{"formula": "NiAs-type MnSe", "sg": "P63/mmc", "case": "+2% biaxial strain in the (0001) plane", "xc": "r2SCAN meta-GGA", "largest local spin magnetic moment μ_spin [Bohr magnetons]": 4.309}
{"formula": "Mn2SrBaO6", "sg": "P-3m1, No. 164", "case": "periodic 2/2 multilayer", "xc": "DFT (PBE)", "remark": "not the ground state", "largest local spin magnetic moment μ_spin [Bohr magnetons]": 2.436}
{"formula": "manganese phosphorus triselenide", "case": "free-standing 2D crystal", "xc": "DFT (PBEsol)", "remark": "not the ground state", "largest local spin magnetic moment μ_spin [Bohr magnetons]": 4.243}
{"formula": "NaCoTi3O8", "sg": "Cm", "xc": "PBE+U", "largest local spin magnetic moment μ_spin [Bohr magnetons]": 2.990}
{"formula": "CoRu2Ba3O9", "sg": "P-3m1, No. 164", "xc": "r2SCAN meta-GGA", "largest local spin magnetic moment μ_spin [Bohr magnetons]": 2.750}
{"formula": "CrSBr", "sg": "Pmmn", "case": "spins alternating (110) planes", "xc": "optB88-vdW", "largest local spin magnetic moment μ_spin [Bohr magnetons]": 2.913, "energy relative to the FM-initialized state [meV per Cr atom]": 45.40, "lab value": "CrSBr (orthorhombic FeOCl-type, Pmmn): ordered moment = 3.09 μB (for Cr, 1.8 K, neutron powder diffraction)"}
{"formula": "MnO2", "sg": "P42nm", "xc": "mBJ", "largest local spin magnetic moment μ_spin [Bohr magnetons]": 2.528, "lab value": "MnO2 (rutile, P42/mnm): ordered moment = 2.34 μB (for Mn, neutron scattering)"}
{"formula": "TiSi2O6", "sg": "C222, No. 21", "case": "substitutional Sb impurity at the Si site, doped with 25% antimony", "xc": "DFT (PBE)", "largest local spin magnetic moment μ_spin [Bohr magnetons]": 0.406}
{"formula": "MnTlSr3O6", "sg": "C2/c, No. 15", "xc": "PBE+U", "largest local spin magnetic moment μ_spin [Bohr magnetons]": 3.840}
{"formula": "M'-dysprosium tantalate", "xc": "HSE06 hybrid DFT", "remark": "not the ground state", "largest local spin magnetic moment μ_spin [Bohr magnetons]": 4.912}
{"formula": "FeBi2LaO6", "sg": "R3, No. 146", "xc": "r2SCAN meta-GGA", "largest local spin magnetic moment μ_spin [Bohr magnetons]": 3.871}